Simulation summary

PBEsol-1/2 gives Cd2 Se3 Zn1 (Imm2) a DFT-1/2 band gap Eg (PBEsol functional) of 2.04 eV. Measurements on Cd2 Se3 Zn1 (alloy, P63mc) find a band gap of 1.99 eV (295 K, photoluminescence).